{"compound": "Ir₃La₂Si₄Ti", "space_group": "P4̄m2", "method": "r²SCAN", "average volume per atom [Å^3/atom]": 18.2}
{"compound": "Ru₂Si", "space_group": "Pnma", "method": "r²SCAN", "average volume per atom [Å^3/atom]": 13.0}
{"compound": "manganese ditelluride", "space_group": "Pnnm", "method": "PET-OMat-S (machine-learned potential)", "average volume per atom [Å^3/atom]": 21.6, "experiment": "MnTe2 (Pa-3): volume = 27.89 Å³/atom (diffraction)"}
{"compound": "Sr2As", "space_group": "Pnnm", "method": "r2SCAN+rVV10", "average volume per atom [Å^3/atom]": 40.8}